Calculated properties

crystal & space group & case & functional & result & experimental value \\
\hline
α-Li$_{7}$VN$_{4}$ & - & - & Boltzmann equation in r2SCAN & coherence fraction κ$_{C}$/(κ$_{P}$ + κ$_{C}$) at 300 K from r2SCAN BTE calculations 17 %; directionally averaged lattice thermal conductivity κ$_{L}$ at 300 K from the r2SCAN phonon BTE 5.73 W/m-K; κ$_{L}$,max/κ$_{L}$,min at 300 K (r2SCAN, BTE) 1.19; κ$_{lat}$ along the lowest-conductivity axis (T = 300 K, BTE, r²SCAN) 5.39 W/m-K; average relative linewidth ⟨Γ/ω⟩ at 300 K from the r2SCAN phonon Boltzmann equation 3.3 %; r2SCAN lattice thermal conductivity at 300 K for a grain size of 20 nm 3.6 W/m-K & - \\
ordered Sc$_{0.75}$Al$_{0.25}$N & I4/mmm, tetragonal & +0.5% isotropic strain within the (001) plane & GGA-PBEsol & elastic stiffness constant C$_{33}$ 439.2 GPa; elastic stiffness constant C$_{44}$ 180.0 GPa; E$_{strain}$ 0.623 meV/atom; average in-plane stress (tensile positive) 2.137 GPa; ν$_{VRH}$ 0.196; longitudinal wave velocity of the polycrystalline aggregate 10.04 km s⁻¹ & - \\
Ca$_{2}$Mn$_{2}$ScO$_{7}$ & P1, triclinic & - & r2SCAN+U & enthalpy of formation -2.8 eV atom⁻¹ & - \\
BaYb$_{3}$O$_{4}$ & Pm$\bar{3}$m, cubic & - & HSE & computed E$_{g}$^dir 1.23 eV & - \\
AuCu3-type YPt$_{3}$ & - & compare: elements & GGA-PBE & equilibrium volume V$_{0}$ (GGA-PBE) 17.52 Å³ per atom; PBE formation energy -0.988 eV atom⁻¹ & volume 16.84 Å³/atom (diffraction), formation enthalpy -348 kJ/mol (by direct synthesis calorimetry) \\
Pb$_{2}$ZrTiO$_{6}$ & P4mm, tetragonal & - & HSE & enthalpy of formation -2.5 eV atom⁻¹ & - \\
α-CaF$_{2}$ & - & - & GGA-PBEsol & computed smallest direct gap 7.474 eV & smallest direct gap 11.7 eV (fluorite, single crystal, Γ15-Γ1 interband transition, above exciton peak, reflection spectra) \\
Cu$_{2}$OF$_{2}$ & Fddd, orthorhombic & - & r²SCAN & total magnetic moment per atom 0.0 μ_B/atom & - \\